DFT results

zincblende AlN, +3% biaxial strain in the (001) plane, other dimensions held | r2SCAN meta-GGA | mean distance to the nearest neighbour 1.929 Å | shortest distance from Al to its first shell of neighbours 1.929 Å | longest distance from Al to its first shell of neighbours 1.929 Å
magnesium iron oxide (Mg2Fe2O5) in Cmcm | r2SCAN meta-GGA | formation energy -2.19 eV/atom
Cu3Au-type VPt3, -2% uniaxial strain along [111] | MEAM (force field) | energy relative to the unstrained cell 5.824 meV/atom | uniaxial stress, positive in tension -7.215 GPa
Hf-Rh-In compound Hf2Rh2In in P4/mbm | r2SCAN meta-GGA | calculated band gap with spin-orbit coupling 0.00 eV
scheelite-type PbWO4 in I41/a | r²SCAN+U | formation energy -2.02 eV/atom [experiment: formation enthalpy -1121 kJ/mol (298 K, Kubaschewski's thermochemical tables)]
AlVSbO6 in P42nm | r²SCAN+U | energy above hull 0.0 meV/atom | density 5.42 g/cm³ | formation energy with spin-orbit coupling -2.439 eV/atom
rubidium aluminum sulfide (RbAlS2) in Ama2 | DFT (PBEsol) | mean electronic relative permittivity 3.235 | long-wavelength refractive index (mean over directions) 1.799
Cu(NH3)Cl in I213 | HSE06 hybrid DFT | calculated band gap 3.66 eV
Pt-Au-Al compound PtAuAl in Cmme, 2 + 2 superlattice | PET-OMat-S (machine-learned potential) | bulk modulus 150 GPa
CsMn(CN)3 in Fm-3m | r2SCAN meta-GGA | nearest neighbours (C–N) 1.17 Å | nearest neighbours (Mn–C) 1.91 Å | nearest neighbours (Mn–N) 1.94 Å | nearest neighbours (Cs–N) 3.60 Å
Sc4InC2As in P-6m2 | r2SCAN meta-GGA | states at the Fermi level per eV per atom of its element (Sc 3d) 0.30 | states at the Fermi level per eV per atom of its element (In 5s) 0.069 | states at the Fermi level per eV per atom of its element (In 5p) 0.68 | states at the Fermi level per eV per atom of its element (C 2p) 0.036 | states at the Fermi level per eV per atom of its element (As 4s) 0.007 | states at the Fermi level per eV per atom of its element (As 4p) 0.52
iridarsenite (IrAs2), (010) surface plane, As-terminated, with Ir beneath | r2SCAN meta-GGA | outer atoms move out from slab middle (As) 0.04 Å
lead beryllium sulfide (Pb3Be2S5) in C2/m | SevenNet-l3i5 (machine-learned potential) | formation energy -0.46 eV/atom
rocksalt KBr in Fm-3m | MS2 (remark: without LO-TO splitting) | highest zone-center phonon 113 cm-1 [experiment: KBr (Fm-3m): highest zone-centre phonon 115 cm⁻¹ (film, far-infrared transmission)]
ordered Rb2AgSb0.5As0.5 in Amm2 | r²SCAN+rVV10 | energy above hull 2 meV/atom | cohesive energy 2.40 eV/atom | density 4.53 g/cm³ | formation energy with spin-orbit coupling -0.463 eV/atom
RbInGeTe3 in Cmcm | r²SCAN+rVV10 | field gradient Vzz (Rb) -1.27 ×10²¹ V/m² | field gradient's asymmetry (Rb) 0.39 | quadrupole coupling size (Rb) 4.11 MHz | highest NQR line (Rb) 2.11 MHz | field gradient Vzz (In) -7.50 ×10²¹ V/m² | field gradient's asymmetry (In) 0.50
AlSiCN in P3m1 | r2SCAN meta-GGA | energy above hull 38 meV/atom | cohesive energy 6.09 eV/atom | density 3.24 g/cm³
barium lanthanum copper selenide (BaLaCuSe3) in Pnma | r²SCAN and r²SCAN+rVV10 | electronic permittivity 6.60 | ionic permittivity 7.06 | refractive index 2.57 | birefringence 0.171 | reflectance below the gap 0.193 | electronic polarisability 25.7 Å³ per formula unit
Ac-Co-Sn compound AcCoSn2 in Cmcm | r2SCAN meta-GGA | states at the Fermi level 0.31 per eV per atom
uranium arsenide (UAs) in R-3m | r2SCAN meta-GGA | magnetisation 0.64 T | spin polarisation at Fermi level 60 %
ZnGeAsP in Cc | r2SCAN meta-GGA | powder d 109 pm/V | largest d with pump and harmonic polarised alike 163 pm/V | Miller ratio 0.086 pm/V
lanthanum rhodium gallium germanide (LaRh2GaGe) in I4mm | r2SCAN meta-GGA | field gradient Vzz (Ga) 3.00 ×10²¹ V/m² | field gradient's asymmetry (Ga) 0.00 | quadrupole coupling size (Ga) 12.4 MHz | highest NQR line (Ga) 6.19 MHz | field gradient Vzz (Ge) 4.22 ×10²¹ V/m² | field gradient's asymmetry (Ge) 0.00
Co-Sn compound Co3Sn4 in R-3m, neutral vacancy on the Co sublattice (V_Co) (next to 1 Co and 7 Sn), 28-atom cell, Sn-rich | r2SCAN meta-GGA | formation energy -0.39 eV
Ba-Ru-Sn compound BaRu4Sn6 in I-42m | r2SCAN meta-GGA | magnetic moment 0.00 μB/atom